DFT results

r²SCAN gives a Bi_Sn center (site 3 of 3) in Sn3Ge5Se3Te5 in No. 6 (1-in-6 replacement) an a-axis length of 9.029 Å, a length of lattice vector b of 4.186 Å, a cell length c of 12.27 Å, a mean distance between the dopant and its 6 nearest neighbours of 3.181 Å and a volumetric strain based on volume per atom of -0.806 %.
r²SCAN gives Li substituting for Ag in PtAg3 in Pm-3m (1 in 24) an a-axis length of 4.043 Å, a mean distance between the dopant and its 12 nearest neighbours of 2.833 Å and a volumetric strain based on volume per atom of -0.655 %.
r²SCAN gives Mg5Cu3 in Cmmm (remark: doubtful: the k-mesh, or the interpolation on it, may be too coarse) an a-axis length of 6.600 Å, a length of lattice vector b of 9.068 Å and a cell length c of 4.462 Å.
r²SCAN predicts that the niobium platinum germanide NbPtGe in No. 62 has an a-axis length of 6.525 Å, a length of lattice vector b of 3.903 Å, a cell length c of 7.553 Å, a ρ of 12.45 g/cm3, a mean NN distance of 2.526 Å and a separation of the closest pair of atoms of 2.440 Å. In experiments on NbPtGe (Pnma), a = 6.447, b = 3.927, c = 7.502 Å (powder XRD, on the paper's own axes).
r²SCAN gives Cd substituting for Li (13-fold site) in Li2Sb in P31c (1 in 36) an a-axis length of 7.905 Å, a cell length c of 6.604 Å, a mean distance between the dopant and its 13 nearest neighbours of 3.141 Å and a volumetric strain based on volume per atom of 0.094 %.
r²SCAN predicts that Sr4Pt2Cd6Al7Ga in No. 121 (remark: doubtful: the k-mesh, or the interpolation on it, may be too coarse) has an a-axis length of 6.398 Å and a cell length c of 22.36 Å.
r²SCAN predicts that intermetallic TiNi5 in No. 65 has an a-axis length of 3.530 Å, a length of lattice vector b of 10.57 Å, a cell length c of 3.562 Å, a ρ of 8.534 g/cm3, a mean NN distance of 2.472 Å and a mean separation ⟨d⟩ between nickel and its 12 closest neighbors of 2.500 Å.
HSEsol predicts that magnesium tetraboride in No. 62 has an a-axis length of 5.421 Å, a length of lattice vector b of 4.361 Å and a cell length c of 7.404 Å. Experiment gives it a = 5.464, b = 4.428, c = 7.472 Å (diffraction, on the paper's own axes).
BEEF-vdW gives rock-salt YbSe in Fm-3m an a-axis length of 5.955 Å. In experiments on it, a = 5.93 Å.
HSE predicts that MgZn3Se3Te in No. 156 (-0.5% equibiaxial strain in (11-20)) has an a-axis length of 4.144 Å, a cell length c of 13.54 Å, a ρ of 4.803 g/cm3, a mean NN distance of 2.503 Å, a min. Se–1NN distance of 2.463 Å and a longest Se–neighbour distance in the first coordination sphere of 2.581 Å.
r2SCAN+D3(BJ) predicts that Cu2Bi2O2SSe in No. 99 has an a-axis length of 3.872 Å, a cell length c of 8.738 Å, a ρ of 8.720 g/cm3, a mean NN distance of 2.348 Å, a min. S–1NN distance of 2.345 Å and a longest S–neighbour distance in the first coordination sphere of 2.345 Å.
r²SCAN predicts that a Na_Zr center in ZrTiIr2Co2Zn2 in No. 115 (1-in-4 replacement) has an a-axis length of 4.259 Å, a cell length c of 6.091 Å, a mean distance between the dopant and its 8 nearest neighbours of 2.669 Å and a volumetric strain based on volume per atom of -0.703 %.
r²SCAN predicts that the strontium iron chromium oxide SrFeCr2O8 in No. 164 (uniaxial strain ε = -2% along [11-20]) has an a-axis length of 5.419 Å, a cell length c of 6.787 Å, a ρ of 3.669 g/cm3, a mean NN distance of 1.753 Å, a min. O–1NN distance of 1.623 Å and a longest O–neighbour distance in the first coordination sphere of 1.666 Å.
HSE gives the strontium zinc cadmium oxide Sr4ZnCdO6 in No. 12 (external pressure of 4 GPa) an a-axis length of 5.277 Å, a length of lattice vector b of 13.21 Å, a cell length c of 5.272 Å, a ρ of 5.725 g/cm3, a mean NN distance of 2.181 Å and a min. Zn–1NN distance of 1.895 Å.
GGA-PBEsol gives Cu3Au-type TaIr3 an a-axis length of 3.883 Å. As measured, it has a = 3.886 Å (diffraction).
GGA-PBEsol gives PdNi7 in Fm-3m an a-axis length of 7.057 Å.
r²SCAN predicts that the tantalum niobium carbide Ta3NbC in No. 12 has an a-axis length of 19.51 Å, a length of lattice vector b of 3.197 Å, a cell length c of 5.124 Å, a ρ of 13.77 g/cm3, a mean NN distance of 2.366 Å and a β angle of the conventional unit cell of 102.2 degrees.
BLYP predicts that Ce2O3 in P-3m1 has an a-axis length of 3.889 Å and a cell length c of 6.213 Å. As measured, it has a = 3.888, c = 6.069 Å (hexagonal La2O3 type).
r²SCAN predicts that Ti4BC in No. 74 has an a-axis length of 6.137 Å, a length of lattice vector b of 6.237 Å, a cell length c of 8.768 Å, a ρ of 4.241 g/cm3, a mean NN distance of 2.127 Å and a min. Ti–1NN distance of 2.118 Å.
r²SCAN predicts that intermetallic WRu2Ga in No. 123 has an a-axis length of 2.988 Å, a cell length c of 6.322 Å, a ρ of 13.41 g/cm3 and a mean NN distance of 2.618 Å.
HSE06+D3 gives the cesium antimonide Cs2Sb in No. 62 an a-axis length of 15.534 Å, a length of lattice vector b of 6.211 Å and a cell length c of 11.000 Å. Measurements on Cs2Sb (Pnma) find a = 15.985, b = 6.319, c = 10.995 Å (diffraction, on the paper's own axes).
GGA-PBEsol predicts that Cr2PdSe6 in P-31m (at 2 GPa) has an a-axis length of 6.075 Å, a cell length c of 5.242 Å, a ρ of 6.780 g/cm3, a mean NN distance of 2.452 Å and an average Se-site bond length (3 nearest neighbors) of 2.469 Å.
r²SCAN predicts that ZrMoN2 in P31m has an a-axis length of 5.261 Å, a cell length c of 5.858 Å, a ρ of 7.634 g/cm3, a mean NN distance of 2.100 Å and a separation of the closest pair of atoms of 2.014 Å.
GGA-PBEsol predicts that rhombohedral barium bismuthate has an a-axis length of 6.178 Å and a cell length c of 14.86 Å. As measured, it has a = 6.173, c = 15.015 Å (diffraction).